Computed values

Formula & Space group & System & Theory & Remark & Result & measured \\
\hline
TlSbTe$_{2}$ (thallium antimony telluride) & #166 & - & PET-OMAD-S (machine-learned potential) & - & bulk modulus K 34 GPa & - \\
BaBrN$_{3}$ & #11 & - & r2SCAN meta-GGA & - & E$_{form}$ -0.94 eV per atom & - \\
Mg-As defect in Al$_{8}$Ga$_{28}$N$_{36}$ & - & - & HSE06 with charge correction, and PBE+U band edges corrected to HSE06 & - & trap energy E$_{T}$ − E$_{V}$ 1.413 eV; luminescence photon energy 1.96 eV & - \\
Hg$_{2}$WO$_{4}$ (mercurous tungstate) & #15 & - & r²SCAN+rVV10 & - & hole effective mass in the heaviest direction 4.19 m_e; splitting between the top two valence bands at the VBM 0.90 eV; minimum interband spacing to the next-higher band over near-edge electron states 0.39 eV; minimum energy spacing between the highest and second-highest valence bands near the band edge 0.70 eV; splitting between the spin-up and spin-down conduction band minima 0.00 eV; energy separation between the VBM and the opposite-spin valence band edge 0.00 eV & - \\
tetragonal lead titanate & #99 & - & LAK & - & mean atomic volume 13.8 A^3/atom & volume = 12.63 Å³/atom (diffraction) \\
anatase titanium dioxide & - & at 4.5 GPa & PET-OMAD-S (machine-learned potential) & without LO-TO splitting & ω$_{max}$(Γ) 630 cm⁻¹ & TiO2 (anatase, I41/amd) at ambient pressure: highest zone-centre phonon = 639 cm⁻¹ (powder, Raman) \\
AlB$_{2}$O$_{6}$Sc & #148 & - & PET-OMAD & - & isochoric thermal pressure coefficient γ$_{V}$ (ML potential, 300 K) 2.43 MPa/K & - \\
Ca3Ni2 & I4/mmm & - & r2SCAN meta-GGA & - & mean atomic volume 26.8 A^3/atom & - \\
Hf3ZrO8 & P-43m & - & GGA-PBE & - & total (electronic + ionic) dielectric constant 37.8 & - \\
HfTaNb4 & P-3m1 & - & r2SCAN meta-GGA & - & E$_{form}$ 0.04 eV per atom & - \\
ReSc$_{3}$Te$_{2}$Zr$_{3}$ & #189 & - & r2SCAN meta-GGA & - & mean atomic volume 22.3 A^3/atom & - \\
NaLuO2 & R-3m & - & r2SCAN meta-GGA & - & smallest principal value of the conduction-band effective mass tensor 0.39 m_e; electron effective mass in the heaviest direction 0.43 m_e; conduction-band density of states effective mass 0.39 m_e; interband spacing to the next-higher band at the electron band edge 2.60 eV; minimum interband spacing to the next-higher band over near-edge electron states 2.44 eV; hole effective mass in the lightest direction 1.39 m_e & - \\
Li$_{3}$SbO$_{4}$ (lithium orthoantimonate) & #139 & (100) facet, 6.2 Å film & r2SCAN meta-GGA & - & E$_{vac}$ − E$_{CBM}$ 3.76 eV & - \\
FeO$_{8}$TaV$_{2}$ & #1 & - & r²SCAN+U & - & density ρ 6.13 g cm⁻³; formation energy ΔE$_{cp}$ relative to the most competing phases 21 meV/atom & - \\
GaGeK & #194 & - & r²SCAN+rVV10 & - & mean atomic volume 27.4 A^3/atom & - \\
Au$_{2}$BaO$_{8}$Sr$_{4}$ & #139 & - & r2SCAN meta-GGA & - & magnetic moment per atom 0.00 μB per atom & - \\
AlTe$_{2}$Tl & #122 & - & r²SCAN+rVV10 & - & E$_{form}$ -0.47 eV per atom & - \\
CGeNbSn & #156 & - & PET-MAD-S 1.6 (machine-learned potential) & doubtful: it relaxed to a cell whose proportions differ from the given one's by over 8% & bulk modulus K 88 GPa & - \\
cubic cadmium sulfide & #216 & +4.5% biaxial strain in the (001) plane, other dimensions held & GGA-PBEsol & - & lowest zone-centre optic mode frequency (negative when imaginary) 192.9 cm⁻¹ & - \\
Ca2RhH7 & R-3m & - & r2SCAN meta-GGA & - & magnetic moment per atom 0.00 μB per atom & - \\
dhcp iron monohydride & #194 & double counting: fixed, kelvin: 600 & PBEsol+DMFT at 600 K with a fixed double counting & - & magnetic-ion contribution to the states at the poorer edge of the DMFT gap (0 if there is no gap or a wide band sets it) 0.0 % & - \\
L21 AlCrMn$_{2}$ & #225 & double counting: fixed, kelvin: 600 & PBEsol+DMFT at 600 K with a fixed double counting & - & magnetic-ion contribution to the states at the poorer edge of the DMFT gap (0 if there is no gap or a wide band sets it) 0.0 % & - \\
Ba$_{3}$CuO$_{5}$Sr & #44 & - & r2SCAN meta-GGA & - & highest magnetic moment on any atom 0.43 μB; magnetic polarization J 0.00 T; energy of the lowest non-ferromagnetic order relative to the ferromagnetic state -65 meV per magnetic atom & - \\
As$_{2}$BaMnPd & #129 & - & r2SCAN meta-GGA & - & calculated band gap 0.00 eV & - \\